GaLi2Pd [F-43m, #216] was studied in rev-vdW-DF2, where its V/N equals 14.1 Å³ per atom.

Within r²SCAN+rVV10, AsFeNa [P4/nmm, #129] is found to have a D_calc of 4.58 g/cm³, a decomposition energy (negative if stable) of -57 meV/atom and a cohesion energy of 3.43 eV atom⁻¹.

Within an independent-particle absorption spectrum (r²SCAN, shifted to HSE06's gap), CsNb2HO5 [Pna21] (gap: HSE06, wavelength: 589, thickness: 500) is found to have a calculated absorption onset offset E_onset − E_g of 0.21 eV, a refractive index at 589 nm of 2.19 and an optical anisotropy Δn (589 nm) of 0.052.

Within r²SCAN+rVV10, NbRbS3 [Cmc2_1, #36] (gap: HSE06, wavelength: 780, thickness: 500) is found to have a calculated E_P at the smallest direct gap of 0.00 eV.

Within rev-vdW-DF2, GaAlN2 [R3m] (+0.8% biaxial strain in the (0001) plane) is found to have a V/N of 11.2 Å³ per atom.

Within LAK, Na5PSiZn [P-6m2, #187] is found to have a decomposition energy (negative if stable) of 66 meV/atom.

Within r²SCAN, MgBe2Sb2 [P-3m1] is found to have a V/N of 20.3 Å³ per atom.

LaMnPb [P4/nmm, #129] was studied in r²SCAN, where its V/N equals 27.4 Å³ per atom.

low cristobalite (O2Si) was studied in PBE, where its V/N equals 15.2 Å³ per atom. Experimentally, it has a volume of 14.36 Å³/atom (301 K, diffraction).

anatase TiO2 [I41/amd] (at 1.5 GPa) was studied in PET-OMAD-S (machine-learned potential), where its lowest Γ-point phonon frequency excluding acoustic modes (imaginary reported as negative) equals 129.6 cm^-1, its direction-averaged lattice contribution to the thermal conductivity at 300 K equals 9.098 W m-1 K-1, its lattice contribution to the thermal conductivity normal to the c axis at 300 K equals 10.87 W m-1 K-1, its c-axis κ_lat at 300 K equals 5.564 W m-1 K-1 and its κ_l,avg (300 K, no isotope scattering) equals 9.125 W m-1 K-1. Experiment gives TiO2 (I41/amd) a thermal conductivity of 13.9 W/(m K) (film, 345 nm, in the basal plane, 295 K, beam-offset time-domain thermoreflectance) and a thermal conductivity of 4.3 W/(m K) (film, 345 nm, along c, 295 K, time-domain thermoreflectance). Experiment gives TiO2 (anatase, I41/amd) a thermal conductivity of 5.7 W/(m K) (300 nm polycrystalline sputtered film, through-thickness, electrical conductivity below 3 S/m, pulsed light heating thermoreflectance).

zinc-blende AlAs [F-43m] (-2.25% biaxial strain in the (001) plane) was studied in HSE06, where its calculated minimum direct band gap equals 3.018 eV. In experiments on unstrained AlAs (zincblende, F-43m), the smallest direct gap is 3.14 eV (300 K, transmission).

Within r²SCAN, Pd3Sb [Fm-3m, #225] is found to have a D_calc of 11.26 g/cm³, a decomposition energy (negative if stable) of 57 meV/atom, a cohesion energy of 4.08 eV atom⁻¹ and a DOS at E_F of 0.44 per eV per atom.

Within r²SCAN+U, Fe3Na5O8 [P4_32_12, #96] is found to have a formation energy of -1.66 eV atom⁻¹.

Within SevenNet-0 (machine-learned potential), BeMoO4 [I-4] is found to have a V/N of 20.4 Å³ per atom.

Within r²SCAN, CaIrH3 [Pm-3m] is found to have a magnetic moment per atom of 0.00 Bohr magnetons per atom.

Within a Pourbaix diagram (r²SCAN, with tabulated energies of ions and oxides), Be4KO7Sb [P6_3mc, #186] (pH: 7) is found to have a Pourbaix decomposition energy at pH 7 and 1.23 V of 0.02 eV atom⁻¹, a mole fraction of constituent elements other than O and H leached or evolved as gas at 1.23 V, pH 7 of 33 % and a volume ratio of oxygen-containing solid products to the parent phase at pH 7 and 1.23 V of 0.5.